tetragonal AlMg2Pt2 in I4/mmm (wavelength: 633, thickness: 10) was studied in r2SCAN, where its least plasma energy over polarisations equals 4.38 eV, its ratio of the second-greatest to the greatest of the three principal plasma energies equals 1, its reflectance at 633 nm equals 58 %, its plasmonic quality −ε1/ε2 at 633 nm equals 0.32, its lightness L* equals 81 and its redness a* equals -3.

Within GFN1-xTB (tight binding), hexagonal carborundum in P-6m2 (-1.5% biaxial strain in the (0001) plane) (remark: doubtful: it relaxed to a cell whose proportions differ from the given one's by over 8%) is found to have an energy relative to the unstrained cell of 14.71 meV/atom and a mean in-plane stress, positive in tension of -10.23 GPa.

An isolated sheet of orthorhombic Br2CoCrS2 in Pmm2 (2 layers) was studied in HSE03, where its largest spin moment on one atom equals 2.808 μB.

Within r2SCAN, orthorhombic Br2ILa2N in Ima2 is found to have a density of 5.46 g/cm³, an energy above competing phases of 22 meV/atom and a cohesive energy of 4.85 eV/atom.

Within r2SCAN, hexagonal CaRh6Sb4 in P-6m2 is found to have a density of 9.54 g/cm³, an energy above competing phases of -15 meV/atom, a cohesive energy of 4.70 eV/atom and a states at Fermi level of 0.49 per eV per atom.

Within LDA, rock salt silver monochloride in Fm-3m (at 4 GPa) is found to have a volume of 18.3 Å³/atom. In experiments on AgCl (Fm-3m) at ambient pressure, the volume is 21.33 Å³/atom (diffraction).

Within PBE, a W_{Ta} center in rhombohedral C2HfTa in R-3m (14.3% W) is found to have a lattice constant a of 3.209 Å, a lattice constant c of 15.80 Å, a mean distance from the doped site to its 6 nearest neighbours of 2.236 Å and a change in volume per atom of -0.583 %.

Within r2SCAN, Th2ScGa6 in P6/mmm is found to have a highest vibration at Γ, without the longitudinal shift of 296 cm⁻¹, a lowest optical vibration of 31 cm⁻¹ and a frequency of Sc in step with its own copies of 134 cm⁻¹.

Within PBEsol, cubic Cu3HfMg4O12 in Im-3 is found to have a density of 5.54 g/cm³ and a states at Fermi level of 0.49 per eV per atom.

monoclinic Cl6O2S2 in P2/c was studied in r2SCAN+D4, where its density equals 1.98 g/cm³.

Within PBEsol, PdTe2 in P-3m1 (at 2 GPa) is found to have a density of states within about 0.2 eV of the Fermi level of 0.477 states/eV per atom, a mean Fermi velocity of 6.927 10⁵ m/s, a Drude plasma energy (mean over directions) of 6.028 eV, a Drude plasma energy (in the basal plane) of 6.186 eV, a Drude plasma energy (along c) of 5.699 eV and a resistivity times mean free path, ρλ (mean over directions) of 12.14 10⁻¹⁶ Ω m². In experiments on PdTe2 (P-3m1) at ambient pressure, the plasma energy is 4.5 eV (in the basal plane, 10 K, infrared reflectivity). In experiments on PdTe2 (P-3m1), the plasma energy is 4.5 eV (roughly, in the basal plane, at a low temperature, from the optical conductivity's spectral weight, on a single crystal).

cubic AlRh3 in Pm-3m was studied in r2SCAN, where its formation energy equals -0.48 eV/atom.

NiCoS4 in P21/c was studied in r2SCAN, where its density equals 4.63 g/cm³, its energy above competing phases equals 7 meV/atom, its cohesive energy equals 3.97 eV/atom and its states at Fermi level equals 0.16 per eV per atom.

Within r2SCAN, rhombohedral K3Mn2O8 in R-3m is found to have a density of 2.95 g/cm³ and a cohesive energy of 4.17 eV/atom.

cubic B12Ti in Fm-3m was studied in r2SCAN, where its root-mean-square Fermi velocity equals 8.57 10⁵ m/s.

Within r2SCAN, cubic AuNi4Sc in F-43m is found to have a density of 10.23 g/cm³, an energy above competing phases of -23 meV/atom, a cohesive energy of 4.72 eV/atom and a states at Fermi level of 0.85 per eV per atom.

Within HSE06, zinc blende scandium(III) nitride is found to have a theoretical smallest direct gap of 3.613 eV. Experimentally, ScN (rock-salt, Fm-3m) has a smallest direct gap of 2.1 eV.

trigonal AuPdSbSn in P3m1 was studied in r2SCAN, where its lowest optical phonon at the zone centre (negative if imaginary) equals 61.59 cm⁻¹.

Within HSE06+D3, Sr6Pb2TeBr14 in Cm is found to have a theoretical least direct gap of 3.18 eV and a density of 5.29 g/cm³.

Within r2SCAN+rVV10, monoclinic zirconium triselenide in P21/m is found to have a formation energy of -1.24 eV/atom.

Within PBEsol with the coupling to phonons, hexagonal LaPPd in P63/mmc is found to have a Sommerfeld coefficient γ of 1.62 mJ/(mol K²).

Within r2SCAN+rVV10, LiHfSe2 in R-3m is found to have a width of the clear window above the lowest plasmon of 0.58 eV, a width of the hyperbolic range of photon energy of 1.03 eV, a chroma C* of 22, a lightness L* of 52, a redness a* of -7 and a yellowness b* of -21.

Within r2SCAN+rVV10, rhombohedral Te2TlZr in R3m (no spin) is found to have a density of 7.58 g/cm³, a cohesive energy of 4.14 eV/atom and a states at Fermi level of 0.648 per eV per atom.

trigonal Al2Ge2La in P-3m1 (+2% uniaxial strain along [0001]) was studied in PBEsol, where its volume equals 22.1 Å³/atom. In the lab, unstrained Al2Ge2La (P-3m1) shows a volume of 22.43 Å³/atom (diffraction).

Within PBEsol, orthorhombic GaHO2 in Pmn21 (on the lattice of HInO2) is found to have a static dielectric constant of 19.4.

rhombohedral HfN2U in R-3m was studied in r2SCAN, where its volume equals 13.1 Å³/atom.

Within PBEsol, cubic tantalum(IV) carbide (-0.5% biaxial strain in the (001) plane) (remark: without LO-TO splitting) is found to have a highest zone-center phonon of 580 cm-1.

Within r2SCAN+rVV10, rhombohedral CsSe2Sm in R-3m is found to have a volume of 33.4 Å³/atom.

orthorhombic antimony sulphoiodide in Pnma was studied in an optimally tuned hybrid (PBE-based, with a spin-orbit correction), where its theoretical excess of the least direct gap over the band gap, by the optimally tuned hybrid equals 0.17 eV.

rhombohedral uranyl molybdate in R3 was studied in r2SCAN+rVV10, where its lowest optical vibration equals -44 cm⁻¹ and its highest vibration at Γ, with the longitudinal shift equals 910 cm⁻¹.

trigonal dibismuth tritelluride in P-3m1 was studied in HSE06, where its theoretical band gap equals 1.03 eV. Measurements on Bi2Te3 (phase not stated) find a band gap of 0.15 eV (approximate value).

Within r2SCAN, cubic Ir2MnZn in Fm-3m is found to have a density of 15.43 g/cm³, a cohesive energy of 5.08 eV/atom and a states at Fermi level of 0.529 per eV per atom.